Formula  Symmetry  Case  Theory  Remark  Result  experimental value
TaRu3  P-6m2, No. 187  -  r²SCAN  -  absorption cross section per unit volume of a small sphere in water from 400 to 700 nm 6.1 μm²/μm³; absorption cross section per unit volume of a small sphere in water from 700 to 1350 nm 2.4 μm²/μm³  -
La(SeO3)F  P2_1/m, No. 11  -  r²SCAN  -  cell volume per atom 19.5 A^3/atom  -
B2 TiCo  Pm-3m, No. 221  -  PBEsol, Reuss's bound at 300 K, on the crystal relaxed again in that  -  incompressibility 178 GPa  bulk modulus 154 GPa
Al3B2As5  R3m  -2.4% biaxial strain in the (10-10) plane  HSE  without LO-TO splitting  ω_max(Γ) 708 cm^-1  -